DFT results

HSE06+SOC run on Ag2MgSnSe4 (space group I-42m, #121), p-type transport finished: highest power factor over relaxation time (300 K) = 10 ×10¹⁰ W/(m K² s), highest power factor over relaxation time (600 K) = 37 ×10¹⁰ W/(m K² s), highest power factor over relaxation time (900 K) = 61 ×10¹⁰ W/(m K² s)
PBEsol run on Nb4VC3 (space group P6_3/mmc, #194) finished: density of states within about 0.4 eV of the Fermi level = 0.577 states/eV per atom, spin polarisation near the Fermi level = 5.06 %, largest spin moment on one atom = 1.614 μB
r2SCAN run on CdCrPa2O8 (space group I-4, #82) finished: magnetisation = 0.15 T
r2SCAN run on Ba2Pt6AlSi (space group R-3m, #166) finished: mean Bader charge (Ba) = 1.38 e, mean Bader charge (Pt) = -1.02 e, mean Bader charge (Al) = 2.04 e, mean Bader charge (Si) = 1.33 e
r2SCAN run on KNa2AsO4 (space group Pmn2_1, #31) finished: energy above hull = 9 meV/atom, cohesive energy = 4.03 eV/atom, density = 3.02 g/cm³
r2SCAN run on Nb2Co3Cu (space group R-3m), -2% biaxial strain in the (10-10) plane finished: volume = 12.4 Å³ per atom
r2SCAN+rVV10 run on cubic Ag2MoO4(110) on top of cubic ZnSe2(110) finished: work of separation = 0.85 J/m², shortest distance across = 1.95 Å, interface dipole = -0.25 eV
r2SCAN run on Sc0.5Np0.5N (space group Fm-3m), random alloy finished: mean sizes of spin moments in atomic spheres (Np) = 2.83 μB, mean sizes of spin moments in atomic spheres (N) = 0.09 μB
PET-OMat-S (machine-learned potential) run on (11-20)-oriented B2PSb surface (space group R3m, #160), film thickness 6.9 Å finished: surface energy = 1.06 J/m²
r2SCAN+U run on Ca6VO8 (space group I4/mmm, #139) finished: electron density of states mass = 3.8 m_e, effective density of conduction states at 300 K = 1.8e+20 per cm³, distance to the next conduction band of its spin = 0.01 eV, distance to the conduction bottom of the other spin = 0.65 eV, hole mass = 4.1 m_e, hole density of states mass = 2.4 m_e
r2SCAN run on Ti4VC2N3 (space group R-3m, #166) finished: magnetic moment = 0.00 μB per atom
r2SCAN+rVV10 run on H3PO4 (space group P2_1/c, #14) finished: volume = 9.4 Å³ per atom; vs expt.: volume 9.51 Å³/atom (295 K, diffraction)
r2SCAN run on Li2Ca2Mg2Sn2Te7 (space group R-3m) finished: formation energy = -1.05 eV per atom
r2SCAN run on LaScNi2Ge2 (space group P-3m1) finished: nearest neighbours (Ni–Ge) = 2.44 Å, nearest neighbours (Sc–Ni) = 2.72 Å, nearest neighbours (La–Ge) = 3.20 Å
r2SCAN+U run on Ni3Sb4O6F6 (space group I-43m, #217) finished: shear modulus = 37 GPa, Young's modulus = 96 GPa
r2SCAN run on ErHg (space group Pm-3m, #221) finished: colour CIELAB (L*) = 76, colour CIELAB (a*) = 1, colour CIELAB (b*) = -3, colour CIELAB (C*) = 4
r2SCAN with HSE06 band edges run on LuTi in contact with a-HfO2 (remark: a learned potential made the glass; doubtful) finished: hole barrier = 4.57 eV
r2SCAN run on Y4Pd3Zn (space group Pmm2, #25) finished: width of hyperbolic range = 0.00 eV, mean interband ε2 from 800 to 2500 nm = 42
r2SCAN run on Na2Ti2Sb2O (space group I4/mmm) finished: volume = 20.5 Å³ per atom; vs expt.: volume 20.40 Å³/atom (diffraction)
r2SCAN run on Mg3Pt2 (space group C2/m, #12) finished: formation energy = -0.77 eV per atom
r2SCAN run on Ba3V4Ag3 (space group C2/m, #12) finished: formation energy = 0.06 eV per atom
r2SCAN+rVV10 run on ordered CsSr0.25Ca0.75Br3 (space group Im-3m, #229) finished: energy above hull = 15 meV/atom, cohesive energy = 3.73 eV/atom, density = 3.77 g/cm³
HSE06 run on LiLa2RuO6 (space group P2_1/c, #14), +2% [100] uniaxial strain finished: calculated band gap = 2.29 eV
r2SCAN run on ScTa4C5 (space group R-3m, #166) finished: electrons per atom (filled shells, Sc 3d) = 1.8, band centre from the Fermi level (filled shells, Sc 3d) = -3.46 eV, electrons per atom (filled shells, Ta 5d) = 3.6, electrons per atom (filled shells, C 2p) = 3.4, band centre from the Fermi level (filled shells, C 2p) = -4.29 eV
TM run on ZrCrSb (space group Pnma) finished: largest spin moment on one atom = 3.016 μB
PBEsol run on Ta2Li (space group P2_1/m, #11), at 10 GPa finished: lowest optical phonon at the zone centre (negative if imaginary) = 64.31 cm⁻¹
r2SCAN+U run on BiMnRhO6 (space group P4_2nm, #102) finished: log moment slope with log volume = 2.38, hydrostatic bulk modulus = 162 GPa
r2SCAN run on Mg2PtCu (space group Pmmm) finished: interband ε2 (0.5 eV) = 57, interband ε2 (0.75 eV) = 48, interband ε2 (1 eV) = 41, interband ε2 (1.25 eV) = 29, interband ε2 (1.5 eV) = 18, interband ε2 (2 eV) = 12
r2SCAN+rVV10 run on Sr2Pt2Bi (space group C2/c, #15) finished: nearest neighbours (Pt–Pt) = 2.65 Å, nearest neighbours (Pt–Bi) = 2.80 Å, nearest neighbours (Sr–Pt) = 3.15 Å
r2SCAN+rVV10 with HSE06 band edges run on I4mm Pb2ZrTiO6(110) [perovskite (100)] on P42/nmc ZrO2(001) finished: valence offset (film less substrate) = 1.56 eV
r2SCAN+U run on Ba3Fe2IrO9 (space group P63mc) finished: nearest neighbours (Fe–O) = 1.91 Å, nearest neighbours (Ir–O) = 1.94 Å, nearest neighbours (Ba–O) = 2.84 Å
r2SCAN run on zincblende ZnSe finished: formation energy = -0.85 eV per atom; vs expt.: formation enthalpy -163 kJ/mol (298 K)